Calculated properties

r2SCAN meta-GGA gives Be2SnPbSb4 (space group I-4) an enthalpy of formation of 0.01 eV atom⁻¹. r2SCAN+rVV10 predicts that C13H16O3 (space group P21) has an electron effective mass for density of states calculations of 15 m_0, a 300 K effective density of conduction-band states N_C of 1.4e+21 cm⁻³, an energy separation to the next conduction band of 0.00 eV, an effective hole mass of 13 m_0, a DOS effective mass m*_DOS (holes) of 11 m_0 and an effective density of states in the valence band at 300 K of 8.9e+20 cm⁻³. HSE06 hybrid DFT predicts that the Zr-Be pair (Zr_Ga–Be_Ga) in monoclinic Ga2O3 has a donor level (+1/0) above E_v of 0.68 eV and a donor level (+1/0) below E_c of 3.50 eV. MS-PBEl gives Sr3Ga2SnGe (space group Imm2) an average DOS within approximately ±0.2 eV of the Fermi level of 0.289 states/eV per atom. r2SCAN+SOC predicts that RaO (space group P63/mmc) has an effective mass of electrons of 0.25 m_0. r2SCAN meta-GGA predicts that Sc3Al (space group Immm) has a real part of the dielectric constant at a wavelength of 633 nm of 1.9 and an imaginary part of the relative permittivity at 633 nm of 21. DFT (PBEsol) gives LaCuPb (space group P63mc) an average DOS within approximately ±0.2 eV of the Fermi level of 0.194 states/eV per atom. HSE12s predicts that ordered VSnS1.5Se2.5 (space group Cm) has a calculated electronic band gap of 0.00 eV. r2SCAN meta-GGA gives FeGeMoO6 (space group P42nm) an AFM ordering temperature (T_N) of 173 K, a T_ord (mean field) of 357 K, a Curie–Weiss temperature of -76 K, an energy width of the spin-wave spectrum of 252 meV, a highest magnon speed of 9.2 km/s and a slowest spin-wave velocity v_sw of 5.0 km/s. r2SCAN+rVV10 predicts that Cs2HgSnCl6 (space group Fm-3m) has an E_hull of 88 meV per atom, a cohesion energy of 2.97 eV atom⁻¹, a mass per unit volume of 4.23 g/cm³ and a formation energy E_f calculated with spin–orbit coupling (SOC) of -1.599 eV atom⁻¹. r2SCAN+rVV10 gives a film of hexagonal hafnium diboride (11-20) on orthorhombic Zr2Se(100) an interfacial work of separation of 3.04 J/m2, a shortest interatomic distance across the interface of 2.21 Å and a contact potential V_c of 0.45 eV. r2SCAN meta-GGA gives Sc and Sr on each other's sites in CaFe2O4-type SrSc2O4 (charge: 0) (remark: ends as another defect, in which an exchanged atom lies far from the site that it was given) an energy cost of swapping two nearby atoms of 2.67 eV. DFT (PBEsol) gives a neutral vacancy on the In sublattice (site 4 of 7) in ordered In0.875Al0.125P0.125As0.875 (space group Pmm2) (32-site supercell) a mean outward displacement of first-shell atoms from the defect site of -0.391 Å and a max. displacement of host atoms of 0.499 Å. r2SCAN+U gives Ni3Mn2Cr(PO4)6 (space group P1) a calculated VBM-to-CBM gap of the insulating spin channel of 2.93 eV. PET-MAD-S 1.6 (machine-learned potential) gives Ca6ZrSe8 (space group Fm-3m) (-2.25% (001) biaxial strain, out-of-plane dimension fixed) a ΔE vs. the undeformed cell of 10.56 meV per atom and an average in-plane normal stress (+ tensile, − compressive) of -2.933 GPa. r2SCAN+rVV10 gives Na2SrCeTe4 (space group P2/m) an E_hull of 49 meV per atom, a cohesion energy of 3.78 eV atom⁻¹, a mass per unit volume of 4.87 g/cm³ and a formation energy E_f calculated with spin–orbit coupling (SOC) of -1.460 eV atom⁻¹. r2SCAN meta-GGA predicts that Ca2Ni2Ga (space group C2/c) has an electronic density of states at the Fermi level N(E_F) of 0.39 per eV per atom. rVV10 gives BiSbTe3 (space group Pmn21) (remark: without LO-TO splitting) a highest-frequency Γ mode without LO–TO splitting of 150 cm^-1. In the lab, BiSbTe3 (alloy, R-3m) shows a highest zone-centre phonon of 155.5 cm⁻¹ (Raman). r2SCAN+rVV10 predicts that MnPS3 (space group P-31m) (at 600 kelvin) has a third-order force as a percentage of the second-order force for classical thermal displacements of 22, a percentage contribution of four-phonon processes to the scattering of heat-carrying phonons of 15 and an off-diagonal contribution to lattice thermal conductivity in percent of 10. r2SCAN shifted to the HSE06 gap gives Cs2CeTe3O12 (space group R-3m) a RI at 589 nm (polarization ⊥ c) of 1.90 and a c-axis refractive index at 589 nm of 1.96. PBE0 gives the H interstitial in α-Al2O3 (space group R-3c) a transition level (+1/-1) above E_v of 5.87 eV. r2SCAN meta-GGA predicts that La6Cd3In (space group Pmm2) has an enthalpy of formation of -0.33 eV atom⁻¹. r2SCAN meta-GGA predicts that Rb2PaWO6 (space group Fm-3m) has a L* value of 35, a redness (a*) of 1, a colour coordinate b* of -11 and a metric chroma C*_ab of 11. r2SCAN+rVV10 predicts that SiAsSe (space group Pnna) has a conduction-band effective mass along a of 0.59 m_0, a b-axis electron effective mass of 1.3 m_0 and an electron effective mass along c of 2.4 m_0. r2SCAN+rVV10 predicts that CsAgThTe3 (space group Cmcm) has a number of electrons in occupied 5p states per Cs atom of 6.0, a DOS-weighted average of E − E_VBM over occupied Cs 5p states of -8.34 eV, a number of electrons in occupied 4d states per Ag atom of 9.9, a DOS-weighted average of E − E_VBM over occupied Ag 4d states of -3.91 eV, a number of electrons in occupied 6d states per Th atom of 2.4 and a number of electrons in occupied 5f states per Th atom of 0.6. r2SCAN meta-GGA predicts that Bi4MnS7 (space group C2/m) has a heat capacity per unit mass at constant volume and 298 K of 0.254 J/(g K). DFT (PBEsol) gives V5Pb (space group Cmmm) a θ_D^el of 391.1 K. r2SCAN meta-GGA gives FrK2Sc(PO4)2 (space group P-3m1) a m_h (∥ ab) of 4.9 m_0 and a hole effective mass along the c axis of 2.8 m_0. r2SCAN+rVV10 predicts that CrSbS4 (space group C2/m) has an average frequency weighted by the Cr partial VDOS of 236 cm^-1, an average frequency weighted by the Sb partial VDOS of 151 cm^-1 and an average frequency weighted by the S partial VDOS of 256 cm^-1. r2SCAN+rVV10 and r2SCAN predicts that AgInSiSe4 (space group I-4) has a dimensionless Fröhlich coupling strength for electrons of 0.431, a binding energy of the electron polaron of 11 meV, a polaron mass for electrons of 0.21 m_0, a hole Fröhlich coupling constant of 1.08, an E_b (hole polaron) of 27 meV and a polaron-renormalised hole mass of 1.4 m_0. r2SCAN meta-GGA predicts that UTeF (space group P-6m2) has a magnitude of the U spin magnetic moment with spin-orbit coupling of 2.35 μB and a total spin mag. moment incl. SO coupling of 2.89 μB per formula unit. r2SCAN meta-GGA predicts that NiRhSi2 (space group P4mm) has a Fermi-level DOS projected onto Ni 3d orbitals (per eV per Ni atom) of 0.21, a Fermi-level DOS projected onto Rh 4d orbitals (per eV per Rh atom) of 0.42 and a Fermi-level DOS projected onto Si 3p orbitals (per eV per Si atom) of 0.19.